Computed values

Task: estimate the r2SCAN meta-GGA result for Rb₂HPO₄ (P2₁).
Answer: cell volume per atom 16.6 Å³/atom

Task: estimate the r2SCAN meta-GGA result for germylpotassium (P2₁/m).
Answer: cell volume per atom 16.8 Å³/atom

Q: What does r2SCAN+rVV10 give for C₁₈H₂₀N₂NiO₄ (P-1)?
A: The cell volume per atom is 8.4 Å³/atom.
As measured, C18H20N2NiO4 (P-1) has a volume of 9.30 Å³/atom (293 K, diffraction).

Task: estimate the SevenNet-l3i5 (machine-learned potential) result for BaSr₂S₃ (Immm).
Answer: cell volume per atom 31.6 Å³/atom

Task: estimate the DFT-LDA result for bcc elemental antimony.
Answer: cell volume per atom 25.5 Å³/atom
Measurements on Sb (R-3m) find a volume of 30.20 Å³/atom (diffraction).

Q: What does r2SCAN+rVV10 give for BeBrCl (Ima2)?
A: The cell volume per atom is 24.2 Å³/atom.

Q: What does vdW-DF3-opt2 give for L10 AuCu (P4/mmm) (+1.6% uniaxial strain along [110])?
A: The cell volume per atom is 14.5 Å³/atom.
Experimentally, unstrained AuCu (P4/mmm) has a volume of 14.39 Å³/atom (diffraction).

Q: What does r2SCAN meta-GGA give for NiRhPd₂ (Cm)?
A: The cell volume per atom is 13.8 Å³/atom.

Q: What does r2SCAN+U+rVV10 give for Ni₂SnO₅ (C2/c)?
A: The cell volume per atom is 10.1 Å³/atom.

Task: estimate the r2SCAN meta-GGA result for CsZr₄O₄(AsO₄)₃ (P-42m).
Answer: cell volume per atom 24.4 Å³/atom

Task: estimate the optPBE-vdW result for TaCu₂ (P6₃/mmc).
Answer: cell volume per atom 14.4 Å³/atom

Q: What does r2SCAN meta-GGA give for AlBN₂ (R3m) (at 3 GPa)?
A: The cell volume per atom is 8.1 Å³/atom.

Q: What does r2SCAN+U+rVV10 give for MnFeCl₆ (C2/m)?
A: The cell volume per atom is 22.3 Å³/atom.

Task: estimate the r2SCAN+rVV10 result for C6H4CuN5 (P-1).
Answer: cell volume per atom 10.0 Å³/atom
Experiment gives it a volume of 10.60 Å³/atom (293 K, diffraction).

Task: estimate the r2SCANh result for Ba₄Ti₄(CN₂)F₂₂ (P-1).
Answer: cell volume per atom 14.3 Å³/atom

Task: estimate the r2SCAN meta-GGA result for MoFeCoNi (I-4m2).
Answer: cell volume per atom 11.9 Å³/atom

Q: What does r2SCAN+U give for Magnéli phase V₆O₁₁?
A: The cell volume per atom is 10.1 Å³/atom.
Experimentally, it has a volume of 10.00 Å³/atom (diffraction).

Q: What does TM give for trirutile MgBi₂O₆ (-1.5% uniaxial strain along [110])?
A: The cell volume per atom is 12.8 Å³/atom.

Q: What does r2SCAN meta-GGA give for La₅MgIr₃O₁₆ (P-1)?
A: The cell volume per atom is 12.8 Å³/atom.

Q: What does r2SCAN meta-GGA give for Pd₃Te₂ (R32)?
A: The cell volume per atom is 21.5 Å³/atom.

Task: estimate the MS2 result for LiZrIrGe (F-43m).
Answer: cell volume per atom 15.0 Å³/atom

Task: estimate the PET-MAD-S 1.6 (machine-learned potential) result for titanium monosulphide (P6₃/mmc) (-3.6% uniaxial strain along [1-100]).
Answer: cell volume per atom 14.6 Å³/atom
When unstrained TiS (P63/mmc) is measured, the volume is 15.18 Å³/atom (diffraction).

Q: What does r2SCAN+U+rVV10 give for C₂H₉FeNO₇P₂ (P-1)?
A: The cell volume per atom is 8.9 Å³/atom.
In the lab, C2H9FeNO7P2 (P-1) shows a volume of 9.15 Å³/atom (293 K, diffraction).

Q: What does PET-OMat-S (machine-learned potential) give for RuCo2CuAl4 (I4/mmm) (-0.75% biaxial strain in the (001) plane)?
A: The cell volume per atom is 12.4 Å³/atom.

Q: What does HSE06 hybrid DFT give for Au₂In₂Sb (P-3m1) (-3% uniaxial strain along [11-20])?
A: The cell volume per atom is 24.2 Å³/atom.

Task: estimate the N12 result for Sc₂InAlN₄ (P2/m).
Answer: cell volume per atom 10.7 Å³/atom

Q: What does r2SCAN meta-GGA give for Tl₃V₅O₁₄ (P31m)?
A: The cell volume per atom is 15.4 Å³/atom.
In the lab, it shows a volume of 15.29 Å³/atom (296 K, diffraction).

Q: What does r2SCAN meta-GGA give for Th₂Rh₆Be (Fm-3m)?
A: The cell volume per atom is 16.4 Å³/atom.

Q: What does r2SCAN meta-GGA give for CeMo₂Si₂C (P4/mmm)?
A: The cell volume per atom is 15.9 Å³/atom.

Q: What does r2SCAN meta-GGA give for InGa₄P₃As₂ (I-4m2)?
A: The cell volume per atom is 22.2 Å³/atom.

Q: What does r2SCAN meta-GGA give for Ti₃Zr (Cmmm)?
A: The cell volume per atom is 18.9 Å³/atom.

Task: estimate the DFT-LDA result for TiPdPtIn (F-43m).
Answer: cell volume per atom 15.9 Å³/atom